* PtSnSi (space group R-3m, rhombohedral): PBEsol+SOC λ_e-ph 0.67, relative contribution of the three lowest phonon branches to λ 50 %, superconducting critical temperature T_c 2.1 K, T_c^aniso 2.1 K, Tc (McMillan) 2.4 K, superconducting transition temperature from the Allen–Dynes formula 2.5 K
* cadmium metatitanate (CdTiO3) (space group Pmc21, orthorhombic): PBEsol calculated lowest direct bandgap 2.372 eV [experiment: CdTiO3 (Pnma): band gap = 2.8 eV (powder, diffuse reflectance)]